{"formula": "Y2MnCuC", "sg": "P4/mmm", "xc": "DFT (r2SCAN)", "magnetic moment per atom [μ_B/atom]": 0.00}
{"formula": "Au5Ag", "sg": "P-62m, no. 189", "case": "[0001]–[11-20] shear strain: +0.75%", "xc": "DFT (r2SCAN)", "density of states N(E) averaged over approximately EF ± 0.2 eV [states/eV per atom]": 0.268, "strain-induced change in total energy [meV atom⁻¹]": 0.068, "shear stress component [GPa]": 0.153}
{"formula": "Ba15SrHf4Ti12O48", "sg": "R3m", "xc": "hybrid DFT (HSE06)", "magnetic moment per atom [μ_B/atom]": 0.00}
{"formula": "Au2ZnGa8", "sg": "C2/m, no. 12", "xc": "DFT (r2SCAN)", "free-carrier plasma energy without interband screening [eV]": 5.72, "minimum unscreened plasma energy over polarizations [eV]": 5.08, "first (lowest) plasmon energy [eV]": 13.24, "quasi-static Q_LSPR (−ε1/ε2) at 633 nm": 0.57, "opaque-surface solar absorptance α_sol [%]": 25, "luminous transmittance T_lum for a 10 nm thin film [%]": 12}
{"formula": "Bi(HSeO3)(SeO3)", "sg": "Cc, no. 9", "case": "F substitutional on O (FO), crystallographic site 4a located at 0.22, 0.33, 0.62", "xc": "hybrid DFT (HSE06)", "remark": "further charges may be stable", "(+1/-1) transition level above the valence band [eV]": 2.71, "(+1/-1) transition level below the conduction band [eV]": 2.17}
{"formula": "Ca2NiCuN", "sg": "P4/mmm", "xc": "DFT (r2SCAN)", "Ca 3d contribution to N(EF) in states per eV per Ca atom": 0.36, "Ni 3d contribution to N(EF) in states per eV per Ni atom": 0.40, "Cu 3d contribution to N(EF) in states per eV per Cu atom": 0.028, "N 2p contribution to N(EF) in states per eV per N atom": 0.23}
{"formula": "BaFeGeO6", "sg": "P312, no. 149", "xc": "vdW-DF-C09", "magnetic moment per atom [μ_B/atom]": 0.22}
{"formula": "V3CoNi2", "sg": "P4/mmm, no. 123", "xc": "DFT (r2SCAN)", "electric field gradient (EFG) Vzz at cobalt nuclei [×10²¹ V/m²]": 0.86, "quadrupole asymmetry parameter for cobalt": 0.00, "Co quadrupolar coupling constant CQ (absolute value) [MHz]": 8.78, "highest nuclear quadrupole resonance frequency of cobalt [MHz]": 1.88, "electric field gradient (EFG) Vzz at nickel nuclei [×10²¹ V/m²]": -1.71, "quadrupole asymmetry parameter for nickel": 0.00}
{"formula": "KLi4NbO5", "sg": "P-1, no. 2", "case": "N substitutional on O (NO), Wyckoff position 2i (0.42, 0.71, 0.87)", "xc": "DD-RSH-CAM", "remark": "further charges may be stable", "acceptor ionization energy (0/-1) [eV]": 3.32, "(0/-1) acceptor level below the conduction band [eV]": 4.28}
{"formula": "CsNaTe", "sg": "P4/nmm, no. 129", "case": "N substitutional on Te (NTe), growth conditions giving the lowest defect formation energy", "xc": "r2SCAN+rVV10 with HSE06 band edges", "formation energy ΔEf with the Fermi level at the center of the bandgap [eV]": 2.74}
{"formula": "UO3", "sg": "Pm-3m", "xc": "r2SCAN+U", "volume [Å^3/atom]": 17.8, "lab value": "volume 18.06 Å³/atom (diffraction)"}
{"formula": "NaRhTe2", "sg": "R-3m, no. 166", "xc": "PET-OMat-S (machine-learned potential)", "C44 [GPa]": 10.46, "Hill-averaged Poisson ratio": 0.305, "isotropic aggregate VP [km s⁻¹]": 2.833, "polycrystalline transverse sound velocity [km s⁻¹]": 1.500, "elastic Debye temperature θD [K]": 168.6}
{"formula": "ordered Mg0.5Zn0.5Se", "sg": "I-42d, no. 122", "case": "vacant Mg site (VMg), growth conditions giving the lowest defect formation energy", "xc": "r2SCAN+rVV10 with HSE06 band edges", "remark": "further charges may be stable", "formation energy E_f of the defect with charge +3 for a Fermi level at the top of the valence band [eV]": 1.43, "formation energy E_f of the defect with charge +2 for a Fermi level at the top of the valence band [eV]": 1.26, "formation energy E_f of the defect with charge 0 for a Fermi level at the top of the valence band [eV]": 2.50, "formation energy E_f of the defect with charge -1 for a Fermi level at the top of the valence band [eV]": 2.99, "formation energy E_f of the defect with charge -2 for a Fermi level at the top of the valence band [eV]": 4.55}
{"formula": "La3MgO", "sg": "Pm-3m", "xc": "DFT (r2SCAN)", "(1/ρ)(dρ/dT) at 300 K [% per K]": 0.35, "77 K resistivity [μΩ cm]": 5.0, "lowest 8 nm nanowire resistivity among the three axes at 300 K [μΩ cm]": 35, "current-weighted average electron MFP ⟨ℓ⟩ at 300 K [nm]": 5.4, "Drude momentum relaxation time at 300 K [fs]": 9.8, "electronic contribution to the thermal conductivity at 300 K (Wiedemann–Franz law) [W m-1 K-1]": 28}
{"formula": "CrIr5", "sg": "P-62m", "case": "(10-10) surface, 4.1 Å film", "xc": "DFT (r2SCAN)", "remark": "doubtful", "workfunction [eV]": 5.19}
{"formula": "CaYMn4Ge4", "sg": "P4/mmm, no. 123", "xc": "DFT (r2SCAN)", "enthalpy of formation [eV per atom]": -0.55}